Task: estimate the Boltzmann equation in r²SCAN+rVV10 result for Ge1 In1 Te3 [P-31m, trigonal].
Answer: proportion of κ<sub>L</sub> due to wave-like phonon tunnelling at 300 K (Boltzmann equation, r2SCAN) 6.00 %, anisotropy factor κ<sub>lat</sub>(max)/κ<sub>lat</sub>(min) at T = 300 K from the BTE with the r2SCAN meta-GGA 2.96, lowest directional κ<sub>L</sub> at 300 K (r2SCAN, phonon BTE) 0.76 W m⁻¹ K⁻¹, mean phonon Γ/ω at 300 K (r2SCAN BTE) 2.70 % and isotropically averaged lattice contribution to the thermal conductivity at 300 K (vdW-corrected r2SCAN) 1.8 W m⁻¹ K⁻¹
In experiments on Ge1 In1 Te3 (R-3), the thermal conductivity is 0.75 W/(m K) (polycrystal, 95% dense, 295 K, laser flash).

Q: What does r²SCAN+rVV10 give for Fr2 Se2 Te1 V1 [C2/m, monoclinic]?
A: The calculated min. direct gap is 0.85 eV and the calculated band gap including spin-orbit coupling is 0.83 eV.